Computed values

Formula, Symmetry, expt., Theory, Result
La2GeBi, "Cmcm, #63", -, r2SCAN+rVV10, E above hull 99 meV/atom; atomisation energy per atom 4.80 eV per atom; Fermi-level density of states 0.54 per eV per atom; unrenormalised electronic heat capacity coefficient 5.12 mJ/(mol K²); density 7.30 g cm⁻³; ΔHf (incl. SOC) -1.034 eV per atom
Y4SiSeS2, "P2/m, #10", -, r²SCAN, E above hull 21 meV/atom; atomisation energy per atom 5.62 eV per atom; Fermi-level density of states 0.32 per eV per atom; unrenormalised electronic heat capacity coefficient 6.00 mJ/(mol K²); density 4.77 g cm⁻³
Sc2S, "P4/nmm, #129", -, r²SCAN, E above hull 21 meV/atom; atomisation energy per atom 5.06 eV per atom; Fermi-level density of states 0.45 per eV per atom; unrenormalised electronic heat capacity coefficient 3.21 mJ/(mol K²); density 3.28 g cm⁻³
La3HfN4, Pmn21, -, r²SCAN, E above hull 77 meV/atom; atomisation energy per atom 6.24 eV per atom; Fermi-level density of states 0.20 per eV per atom; unrenormalised electronic heat capacity coefficient 3.84 mJ/(mol K²); density 6.83 g cm⁻³; ΔHf (incl. SOC) -1.578 eV per atom
Nb2Cr3Ga, "R-3m, #166", -, r²SCAN, E above hull 149 meV/atom; atomisation energy per atom 4.40 eV per atom; Fermi-level density of states 0.58 per eV per atom; unrenormalised electronic heat capacity coefficient 8.22 mJ/(mol K²); density 8.13 g cm⁻³
BiCuRuO5, "C2/c, #15", -, r²SCAN, E above hull 103 meV/atom; atomisation energy per atom 4.32 eV per atom; Fermi-level density of states 0.06 per eV per atom; unrenormalised electronic heat capacity coefficient 1.20 mJ/(mol K²); density 7.20 g cm⁻³; ΔHf (incl. SOC) -0.931 eV per atom
AlTa3S6, P63/mcm, -, r²SCAN, E above hull 0.0 meV/atom; atomisation energy per atom 5.77 eV per atom; Fermi-level density of states 0.03 per eV per atom; unrenormalised electronic heat capacity coefficient 0.7 mJ/(mol K²); density 7.28 g cm⁻³; ΔHf (incl. SOC) -1.246 eV per atom
Hf5Ga6, Cmmm, -, r²SCAN, E above hull 41 meV/atom; atomisation energy per atom 4.98 eV per atom; Fermi-level density of states 0.45 per eV per atom; unrenormalised electronic heat capacity coefficient 11.6 mJ/(mol K²); density 10.88 g cm⁻³; ΔHf (incl. SOC) -0.543 eV per atom
Y6CoSb2, "P-62m, #189", -, r2SCAN+rVV10, E above hull 19 meV/atom; atomisation energy per atom 4.75 eV per atom; Fermi-level density of states 0.54 per eV per atom; unrenormalised electronic heat capacity coefficient 11.52 mJ/(mol K²); density 5.75 g cm⁻³; ΔHf (incl. SOC) -0.684 eV per atom
Ga2BiSb, "P-4m2, #115", -, r2SCAN+rVV10, E above hull 8 meV/atom; atomisation energy per atom 2.95 eV per atom; Fermi-level density of states 0.008 per eV per atom; unrenormalised electronic heat capacity coefficient 0.08 mJ/(mol K²); density 6.52 g cm⁻³; ΔHf (incl. SOC) -0.078 eV per atom
Ca2Pd4GaGe3, P-4m2, -, r²SCAN, E above hull 29 meV/atom; atomisation energy per atom 4.23 eV per atom; Fermi-level density of states 0.47 per eV per atom; unrenormalised electronic heat capacity coefficient 11.1 mJ/(mol K²); density 7.04 g cm⁻³
BaPtSb, P-6m2, "Sommerfeld coefficient 6.87 mJ/(mol K²) (by heat capacity, on single crystals)", r2SCAN+rVV10, E above hull 0.0 meV/atom; atomisation energy per atom 4.79 eV per atom; Fermi-level density of states 0.60 per eV per atom; unrenormalised electronic heat capacity coefficient 4.26 mJ/(mol K²); density 8.57 g cm⁻³; ΔHf (incl. SOC) -1.042 eV per atom
NiRh9Ir2, P4/mmm, -, r²SCAN, E above hull 19 meV/atom; atomisation energy per atom 5.65 eV per atom; Fermi-level density of states 1.11 per eV per atom; unrenormalised electronic heat capacity coefficient 31.3 mJ/(mol K²); density 13.94 g cm⁻³; ΔHf (incl. SOC) -0.001 eV per atom
ZrNb2P, "Cmcm, #63", -, r²SCAN, E above hull 31 meV/atom; atomisation energy per atom 6.36 eV per atom; Fermi-level density of states 0.41 per eV per atom; unrenormalised electronic heat capacity coefficient 3.88 mJ/(mol K²); density 7.22 g cm⁻³
Y2RhPt3Al4, P-4m2, -, r²SCAN, E above hull 33 meV/atom; atomisation energy per atom 5.69 eV per atom; Fermi-level density of states 0.64 per eV per atom; unrenormalised electronic heat capacity coefficient 15.1 mJ/(mol K²); density 8.95 g cm⁻³; ΔHf (incl. SOC) -1.177 eV per atom
Rb2K4Au2O, "I4/mmm, #139", -, r²SCAN, E above hull 53 meV/atom; atomisation energy per atom 2.11 eV per atom; Fermi-level density of states 0.45 per eV per atom; unrenormalised electronic heat capacity coefficient 9.54 mJ/(mol K²); density 3.73 g cm⁻³; ΔHf (incl. SOC) -0.474 eV per atom
Mn6NiRh, "P4/mmm, #123", -, r²SCAN, E above hull 18 meV/atom; atomisation energy per atom 3.90 eV per atom; Fermi-level density of states 0.48 per eV per atom; unrenormalised electronic heat capacity coefficient 9.12 mJ/(mol K²); density 7.60 g cm⁻³
CaAuSi, "P-6m2, #187", -, r²SCAN, E above hull 30 meV/atom; atomisation energy per atom 4.11 eV per atom; Fermi-level density of states 0.39 per eV per atom; unrenormalised electronic heat capacity coefficient 2.73 mJ/(mol K²); density 6.72 g cm⁻³; ΔHf (incl. SOC) -0.745 eV per atom
Y2Ru5ZnB2, "P4/mbm, #127", -, r²SCAN, E above hull 53 meV/atom; atomisation energy per atom 5.74 eV per atom; Fermi-level density of states 0.85 per eV per atom; unrenormalised electronic heat capacity coefficient 20.1 mJ/(mol K²); density 9.13 g cm⁻³
Y2Au3Al4Ge, "P-4m2, #115", -, r²SCAN, E above hull 34 meV/atom; atomisation energy per atom 4.38 eV per atom; Fermi-level density of states 0.34 per eV per atom; unrenormalised electronic heat capacity coefficient 8.0 mJ/(mol K²); density 8.13 g cm⁻³; ΔHf (incl. SOC) -0.737 eV per atom
VRuGa, "I4mm, #107", -, r²SCAN, E above hull 79 meV/atom; atomisation energy per atom 4.99 eV per atom; Fermi-level density of states 0.41 per eV per atom; unrenormalised electronic heat capacity coefficient 2.91 mJ/(mol K²); density 9.09 g cm⁻³
Y3Cu2Sn4, "C2/m, #12", -, r²SCAN, E above hull 92 meV/atom; atomisation energy per atom 4.26 eV per atom; Fermi-level density of states 0.39 per eV per atom; unrenormalised electronic heat capacity coefficient 8.19 mJ/(mol K²); density 6.76 g cm⁻³; ΔHf (incl. SOC) -0.576 eV per atom
Sc12Mg3Hf, "P4/mmm, #123", -, r²SCAN, E above hull 63 meV/atom; atomisation energy per atom 3.69 eV per atom; Fermi-level density of states 0.94 per eV per atom; unrenormalised electronic heat capacity coefficient 35.5 mJ/(mol K²); density 3.37 g cm⁻³; ΔHf (incl. SOC) 0.046 eV per atom
Y3Ag4Ge4, "Immm, #71", -, r²SCAN, E above hull 14 meV/atom; atomisation energy per atom 4.15 eV per atom; Fermi-level density of states 0.21 per eV per atom; unrenormalised electronic heat capacity coefficient 5.5 mJ/(mol K²); density 7.42 g cm⁻³
La4RuPt, "C2/c, #15", -, r²SCAN, E above hull 38 meV/atom; atomisation energy per atom 5.20 eV per atom; Fermi-level density of states 0.75 per eV per atom; unrenormalised electronic heat capacity coefficient 10.62 mJ/(mol K²); density 7.69 g cm⁻³; ΔHf (incl. SOC) -0.574 eV per atom
Pd9CuBi2, "P4/mmm, #123", -, r²SCAN, E above hull 18 meV/atom; atomisation energy per atom 3.96 eV per atom; Fermi-level density of states 0.68 per eV per atom; unrenormalised electronic heat capacity coefficient 19.2 mJ/(mol K²); density 12.3 g cm⁻³; ΔHf (incl. SOC) -0.143 eV per atom
FeNi6Pt5, Immm, -, r²SCAN, E above hull 29 meV/atom; atomisation energy per atom 5.23 eV per atom; Fermi-level density of states 1.06 per eV per atom; unrenormalised electronic heat capacity coefficient 30.1 mJ/(mol K²); density 14.9 g cm⁻³; ΔHf (incl. SOC) -0.142 eV per atom
Rb2K2F5, "Cmce, #64", -, r²SCAN, E above hull 55 meV/atom; atomisation energy per atom 3.41 eV per atom; Fermi-level density of states 1.17 per eV per atom; unrenormalised electronic heat capacity coefficient 24.93 mJ/(mol K²); density 3.29 g cm⁻³
Nb3GaC, "Cmcm, #63", -, r²SCAN, E above hull 0.0 meV/atom; atomisation energy per atom 6.53 eV per atom; Fermi-level density of states 0.46 per eV per atom; unrenormalised electronic heat capacity coefficient 5.35 mJ/(mol K²); density 8.05 g cm⁻³
RuIrBi6, C2/m, -, r2SCAN+rVV10, E above hull 68 meV/atom; atomisation energy per atom 3.66 eV per atom; Fermi-level density of states 0.89 per eV per atom; unrenormalised electronic heat capacity coefficient 16.72 mJ/(mol K²); density 11.36 g cm⁻³; ΔHf (incl. SOC) 0.086 eV per atom
Cs2AgZnF6, "I4/mmm, #139", -, r²SCAN, E above hull 31 meV/atom; atomisation energy per atom 3.51 eV per atom; Fermi-level density of states 0.11 per eV per atom; unrenormalised electronic heat capacity coefficient 2.6 mJ/(mol K²); density 5.61 g cm⁻³
ZrIrSn, "P-62m, #189", -, r²SCAN, E above hull 18 meV/atom; atomisation energy per atom 6.17 eV per atom; Fermi-level density of states 0.15 per eV per atom; unrenormalised electronic heat capacity coefficient 1.05 mJ/(mol K²); density 11.55 g cm⁻³; ΔHf (incl. SOC) -0.809 eV per atom